{"compound": "Hg4ZnS5", "space_group": "R3m", "system": "temperature: 300", "method": "HSE", "phonon thermal conductivity along c at 300 K from Boltzmann transport calculations with the HSE06 hybrid functional [W/(m·K)]": 0.87}
{"compound": "cobalt(III) oxide", "space_group": "Pbcn", "system": "temperature: 300", "method": "HSE", "phonon thermal conductivity along c at 300 K from Boltzmann transport calculations with the HSE06 hybrid functional [W/(m·K)]": 70.72}
{"compound": "tungstenite (tungsten disulfide)", "space_group": "P6_3/mmc", "system": "temperature: 300", "method": "HSE06+D3", "phonon thermal conductivity along c at 300 K from Boltzmann transport calculations with the HSE06 hybrid functional [W/(m·K)]": 7.97, "observed": "thermal conductivity 1.7 W/(m K) (along c, 295 K)"}
{"compound": "calcium pyrovanadate", "space_group": "P-1", "system": "temperature: 300", "method": "HSE", "phonon thermal conductivity along c at 300 K from Boltzmann transport calculations with the HSE06 hybrid functional [W/(m·K)]": 1.30}
{"compound": "PtSnO4", "space_group": "I4_1md", "system": "temperature: 300", "method": "HSE", "phonon thermal conductivity along c at 300 K from Boltzmann transport calculations with the HSE06 hybrid functional [W/(m·K)]": 48.51}